{"formula": "ordered V5In0.5Ga0.5", "sg": "C2/m, monoclinic", "case": "-2% (100) biaxial strain", "xc": "GGA-PBEsol", "lowest optical phonon frequency at Γ (imaginary shown as negative) [1/cm]": 88.28}
{"formula": "LaGa2Ge2", "sg": "I4/mmm, tetragonal", "xc": "BEEF-vdW", "DOS within ~0.2 eV of EF [states/eV per atom]": 0.381}
{"formula": "Rb2NaPu3O12", "sg": "R-3m, rhombohedral", "xc": "r2SCAN meta-GGA", "mean atomic volume [Å³ per atom]": 17.6}
{"formula": "NbOBr3 (niobium(V) oxybromide)", "sg": "P-421m, tetragonal", "case": "temperature: 600 K", "xc": "r²SCAN+rVV10", "median mean free path Λ of thermal energy carriers [nm]": 3.8, "κ-weighted median phonon speed [km s⁻¹]": 4.8, "median τ of heat-carrying phonons [ps]": 0.42}
{"formula": "RaEuSi4N7", "sg": "P63mc, hexagonal", "xc": "r2SCAN meta-GGA", "distance to the convex hull [meV atom⁻¹]": 57, "energy of cohesion [eV per atom]": 5.57, "density [g/cm³]": 6.01, "formation energy E_f calculated with spin–orbit coupling (SOC) [eV per atom]": -1.275}
{"formula": "zinc-blende Si0.5Ge0.5", "case": "C(Si)–H(i) center, chemically ordered alloy", "xc": "r2SCAN meta-GGA", "remark": "C_Si–H_i(-1) can rearrange into a lower defect; C_Si–H_i can rearrange into a lower defect", "(-/0) acceptor level above the valence band [eV]": 0.67}
{"formula": "VMoSe2S2", "sg": "P-6m2, hexagonal", "xc": "r²SCAN+rVV10", "interband imaginary permittivity ε″ at 0.5 eV": 0.63, "interband imaginary permittivity ε″ at 0.75 eV": 1.6, "interband imaginary permittivity ε″ at 1 eV": 2.2, "interband imaginary permittivity ε″ at 1.25 eV": 2.8, "interband imaginary permittivity ε″ at 1.5 eV": 3.7, "interband imaginary permittivity ε″ at 2 eV": 11}
{"formula": "Rb2TaNiS4", "sg": "Fddd", "xc": "r²SCAN+rVV10", "E_coh (SOC) [eV per atom]": 4.55}
{"formula": "C15H13ClN2O2S", "sg": "P-1, triclinic", "case": "V(S) defect, host decomposition products as atomic reservoirs", "xc": "r²SCAN+rVV10 with HSE06 band edges", "E_form (EF at midgap) [eV]": 1.76}
{"formula": "HfNiAl2", "sg": "P4/mmm, tetragonal", "xc": "r2SCAN meta-GGA", "mean atoms-in-molecules (AIM) basin volume for Hf [Å³]": 17.4, "mean atoms-in-molecules (AIM) basin volume for Ni [Å³]": 19.5, "mean atoms-in-molecules (AIM) basin volume for Al [Å³]": 11.6}
{"formula": "BiSbTe3", "sg": "R3m, rhombohedral", "case": "valence-band holes", "xc": "r²SCAN + spin-orbit coupling", "remark": "The undoped crystal's own electrons and holes change the coefficient by 10 μV/K or more up to 10¹⁹ per cm³ at 300 K, up to 10²⁰ at 600 K and up to 10²⁰ at 900 K, and the second set's often at heavier doping and lower temperature too. Those values hang on the gap, and on giving electrons and holes the same relaxation time. r2SCAN usually makes a gap too narrow. HSE06 gives these bands a gap of 0.06 eV", "maximum power factor divided by relaxation time at 300 K [×10¹⁰ W/(m K² s)]": 16, "maximum power factor divided by relaxation time at 600 K [×10¹⁰ W/(m K² s)]": 36, "maximum power factor divided by relaxation time at 900 K [×10¹⁰ W/(m K² s)]": 62}
{"formula": "fcc cesium", "xc": "r2SCAN meta-GGA", "mean atomic volume [Å³ per atom]": 124.5, "measured": "Cs (Im-3m): volume 111.66 Å³/atom (78 K, diffraction)"}